CoBa2PO6 (#225), spins ferromagnetic by DFT-PBEsol -> density of states N(E) averaged over approximately EF ± 0.4 eV 0.402 states/eV per atom, spin polarisation near the Fermi level -86.77 %, maximum local spin moment 2.768 μ_B
P6/mmm CoSn(0001) on P-4m2 HgCdTe2(100) [zincblende (110)] by r²SCAN+rVV10 with HSE06 band edges (remark: this method failed a lab check: a barrier's change between two metals on one substrate) -> n-type SBH -0.42 eV, p-type SBH 0.86 eV
Mg2Ge3O8 (C2/m) by HSEsol -> net magnetization 0.00 Bohr magnetons per atom
CrIn2KF6 (#58) by DFT-HSE06 -> calculated smallest valence-to-conduction band separation at the same k-point 3.70 eV
CuNi (#65) by DFT-r2SCAN -> per-atom electron population of the occupied Ni(3d) states 8.9, normalized first moment of the occupied Ni 3d projected density of states about EF -1.66 eV, per-atom electron population of the occupied Cu(3d) states 9.8, normalized first moment of the occupied Cu 3d projected density of states about EF -2.88 eV
CoSrP2O7 (#14) by r²SCAN+U -> root-mean-square displacement of Sr along one axis at 298 K 0.089 Å, root-mean-square displacement of Co along one axis at 298 K 0.084 Å, root-mean-square displacement of P along one axis at 298 K 0.072 Å, root-mean-square displacement of O along one axis at 298 K 0.096 Å
SnPbGeBr6 (#102) by r²SCAN+rVV10 -> energy above hull (E_hull) 61 meV atom⁻¹, E_coh 2.92 eV per atom, calculated density 4.72 g/cc, SOC-corrected formation energy -0.719 eV per atom
Na2Al(OH)4Cl (P4/nmm) by r²SCAN shifted to the HSE06 gap -> direct-transition absorption onset at α = 1 × 10⁴ cm⁻¹ 6.97 eV, calculated excess of the optical onset over the energy gap 0.48 eV, direct-transition absorption onset at α = 10 × 10⁴ cm⁻¹ 7.41 eV, α at 589 nm (direct transitions only) 0.00 per μm, η_max of an ideal 0.5 μm thick solar cell (direct transitions only) 0.0 %
NiAs-type SnPt by PET-OMat-S (machine-learned potential) -> lowest ω_opt(Γ) (< 0 if imaginary) 76.25 cm⁻¹
Ir5Rh4V4 (#87) by DFT-r2SCAN -> minimum vanadium–rhodium bond distance d_min 2.57 Å, minimum vanadium–iridium bond distance d_min 2.63 Å
CrNp2S6 (P21/c) by DFT-r2SCAN -> site-resolved magnetic moment (Cr) 2.44 μ_B, site-resolved magnetic moment (Np) 2.90 μ_B
RbMnSe2O8 (#2) by r²SCAN shifted to the HSE06 gap -> direct-transition absorption onset at α = 1 × 10⁴ cm⁻¹ 3.16 eV, calculated excess of the optical onset over the energy gap 0.00 eV, direct-transition absorption onset at α = 10 × 10⁴ cm⁻¹ 3.20 eV, α at 589 nm (direct transitions only) 0.00 per μm, η_max of an ideal 0.5 μm thick solar cell (direct transitions only) 2.0 %
Na3PrY2Te6 (C2/m) by r²SCAN+rVV10 shifted to the HSE06 gap (remark: 4f levels left out) -> calculated excess of the optical onset over the energy gap 1.00 eV, direct-transition absorption onset at α = 10 × 10⁴ cm⁻¹ 2.88 eV, α at 589 nm (direct transitions only) 0.00 per μm, η_max of an ideal 0.5 μm thick solar cell (direct transitions only) 5.1 %
SnBa2Br (#12) by r²SCAN+rVV10 -> Vzz(Sn) 20.5 ×10²¹ V/m², tin electric field gradient (EFG) asymmetry parameter 0.51, Vzz(Br) -1.88 ×10²¹ V/m², bromine electric field gradient (EFG) asymmetry parameter 0.54, magnitude of CQ(Br) 14.0 MHz, highest pure quadrupole resonance frequency of bromine 7.33 MHz
AlCu5Zr2 (#55) by DFT-r2SCAN -> mean Zr Bader volume 14.9 Å³, mean Cu Bader volume 16.0 Å³, mean Al Bader volume 7.9 Å³
MoWV2Ta2 (#99), on the lattice of Ta2V2WCr by DFT-r2SCAN -> lowest ω_opt(Γ) (< 0 if imaginary) 36.61 cm⁻¹
MnLi4GeO6 (#5) by r²SCAN+U -> net magnetization 0.00 Bohr magnetons per atom
CoTiZr (#74) by DFT-r2SCAN -> average local spin moment of cobalt inside atom-centered spheres 0.35 μ_B
In4Se3 (#62) by DFT-r2SCAN -> calculated density 5.19 g/cc, E_coh 2.99 eV per atom
BeCa2Ge2O7 (#113) by DFT-r2SCAN -> average second-order on-site IFC of Ca atoms 114 N/m, average second-order on-site IFC of Be atoms 250 N/m, average second-order on-site IFC of Ge atoms 613 N/m, average second-order on-site IFC of O atoms 262 N/m
Al2CaS4 (#97), -0.8% uniaxial strain along [100] by DFT-HSE06 -> calculated band gap 4.52 eV; vs experiment: Al2CaS4 (Fddd): optical gap 4.83 eV (at 13 K, by optical absorption, on a single crystal)
AlZn2Ba (#166) by DFT-PBEsol -> lowest ω_opt(Γ) (< 0 if imaginary) 78.59 cm⁻¹, basal-plane ρe-ph at room temperature 30.40 micro-ohm cm, c-axis ρe-ph at room temperature 73.06 micro-ohm cm, λep 0.783, electronic mean free path at room temperature 4.008 nm
SrLiB3S6 (#9) by DFT-r2SCAN -> magnitude of CQ(Sr) 19.1 MHz, highest pure quadrupole resonance frequency of strontium 3.06 MHz
Al6AuLa (#123) by DFT-r2SCAN -> imaginary part of the interband dielectric function at 3 eV 24, imaginary part of the interband dielectric function at 5 eV 5.5
MgLa2O2Se2 (#115) by DFT-r2SCAN -> minimum lanthanum–oxygen bond distance d_min 2.37 Å, minimum magnesium–selenium bond distance d_min 2.60 Å
Al2Cu2Sr (#129) by DFT-r2SCAN -> imaginary part of the interband dielectric function at 3 eV 4.8, imaginary part of the interband dielectric function at 5 eV 5.0
Sb4S3SeTe2 (#160), +3.6% shear strain between [11-20] and [1-100] by PET-MAD-S 1.6+D3(BJ) (machine-learned potential) -> lowest ω_opt(Γ) (< 0 if imaginary) 17.29 cm⁻¹
Rh3LiK2F12 (#166) by DFT-r2SCAN -> magnitude of CQ(Li) 0.028 MHz, highest pure quadrupole resonance frequency of lithium 0.014 MHz, Vzz(Rh) -10.3 ×10²¹ V/m², rhodium electric field gradient (EFG) asymmetry parameter 0.14
Bi2Se3O10(100)/PbS(111) heterointerface by r²SCAN+rVV10 with HSE06 band edges -> barrier height for holes going from Bi2Se3O10 to PbS -4.40 eV
CrRu2Ga2 (I4/mmm) by DFT-PBEsol -> ΔHf -0.12 eV per atom
Ga2Ni2LaMg (#164), (11-20) facet, 6.3 Å film by DFT-PBEsol -> work function Φ 3.97 eV
V8Mo4Cr (C2/m), (001) surface, 9.1 Å film by HSE03 -> work function Φ 3.79 eV